First-principles data

1. InNiPtY (space group No. 186): DFT-PBEsol volume 18.4 Å³ per atom
2. Ag2LiPSe4 (space group No. 82): DFT-r2SCAN volume 24.2 Å³ per atom
3. Nb10Ge7 (space group P-31m): DFT-HSE06 volume 16.5 Å³ per atom
4. Nb2Mg2O7 (space group No. 12): DFT-HSE06 volume 13.4 Å³ per atom
5. Tc2Ra3O9 (space group No. 166): DFT-r2SCAN volume 14.7 Å³ per atom
6. Sn2Ag5Sr (space group No. 71): DFT-r2SCAN volume 23.0 Å³ per atom
7. Ca6Pd2AuN (space group P21/c): DFT-r2SCAN volume 25.0 Å³ per atom
8. Pb2IrCoNb2 (space group No. 115): DFT-r2SCAN volume 19.5 Å³ per atom
9. Mg5STe4 (space group I-4m2): DFT-PBEsol volume 30.8 Å³ per atom
10. Sn2GeN4 (space group No. 227): DFT-r2SCAN volume 12.0 Å³ per atom
11. As2TeS6 (space group No. 12): r2SCAN+D4 volume 21.4 Å³ per atom
12. hexagonal delafossite CuYO2, -1% isotropic strain within the (0001) plane: AM05 volume 15.0 Å³ per atom
13. Ag4Ni3Ir (space group No. 160): PET-OMat-S (machine-learned potential) volume 14.7 Å³ per atom
14. MoIn2O6 (space group No. 150): r2SCAN+rVV10 volume 12.1 Å³ per atom
15. Rh4Ga3Sn (space group I4/mmm): DFT-r2SCAN volume 14.4 Å³ per atom
16. C4H7BF2N2O2 (space group P21/c): r2SCAN+rVV10 volume 8.9 Å³ per atom; vs measured: volume = 9.56 Å³/atom (120 K, diffraction)